Computed values

According to r2SCAN+U, orthorhombic V6BaO11 in Cmcm, #63 has an effective DOS N_v (T = 300 K) of 1.5e+20 cm^-3, a VB1–VB2 splitting in the spin channel of the VBM of 0.00 eV and an E_VBM − E_VBM(opposite spin) of 2.27 eV.
According to r2SCAN with HSE06 band edges, an O-site vacancy in monoclinic HfMg2O4 in C2/m, #12 (most favourable growth environment for this defect, position 4i, (x, y, z) = (0.16, 0, 0.32)) (remark: further charges may be stable) has a ΔE_f(q = +2) with the Fermi energy at the VBM of -5.78 eV, a ΔE_f(q = +1) with the Fermi energy at the VBM of -2.70 eV and a ΔE_f(q = 0) with the Fermi energy at the VBM of 1.25 eV.
At the RPBE level, a (101) slab of orthorhombic CuPr3Si2 in Pnma, #62 (remark: on (101), next to Pr) shows a ΔE‡(N2* dissociation, RPBE) of 1.08 eV and a transition-state energy E_TS for dissociative adsorption of N2 with the RPBE functional of -0.472 eV.
At the PBE0 level, Bi2Se2Te in R3m (+3% biaxial strain in the (0001) plane, other dimensions held) shows a calculated min. direct gap of 1.326 eV. When unstrained Bi2Se2Te (alloy, R-3m) is measured, the band gap is 0.25 eV (ARPES at 10-80 K).
At the r2SCAN level, monoclinic ZnTlAsO4 in P2_1, #4 (remark: signs depend on the cell's orientation) shows a piezo constant e14 of -0.01 C/m2, a piezo constant e16 of -0.12 C/m2, a piezo constant e21 of 0.20 C/m2, a piezo constant e22 of 0.41 C/m2, a piezo constant e23 of -0.13 C/m2 and a piezo constant e25 of 0.05 C/m2.
According to r2SCAN, tetragonal Au2AgPt in P4/mmm, #123 has a Pt 5d PDOS at E_F (states/eV/Pt atom) of 0.46, an Ag 4d PDOS at E_F (states/eV/Ag atom) of 0.056 and an Au 5d PDOS at E_F (states/eV/Au atom) of 0.16.
At the HSE06 + SOC level, monoclinic Ag2BaGeSeS3 in Cm, #8 shows a σ/τ at zero doping and T = 900 K of 0.00044 ×10¹⁸ per Ω m s.
According to r2SCAN, orthorhombic Au5ZrSc4 in Pmmm, #47 has a saturation magnetisation μ_0M_s of 0.047 T and a spin polarization ratio at the Fermi level of 9 %.